CuCrO₂ in R3̄m, No. 166 by vdW-DF-cx -> formation energy per atom -1.50 eV atom⁻¹ [experiment: formation enthalpy -670.8 kJ/mol, or -1.738 eV/atom (delafossite 3R, powder, 298 K, third-law analysis of literature emf data with measured heat capacity)]
CdZnSi2As4 in I-4 by r2SCAN meta-GGA -> formation energy per atom -0.23 eV atom⁻¹
Co₃InN in Pm3̄m, No. 221 by HSE06 hybrid DFT -> formation energy per atom 0.04 eV atom⁻¹
orthorhombic SiP in Cmc2₁, No. 36 by HSEsol -> formation energy per atom -0.17 eV atom⁻¹ [experiment: formation enthalpy -62 kJ/mol (298 K, relative to white phosphorus)]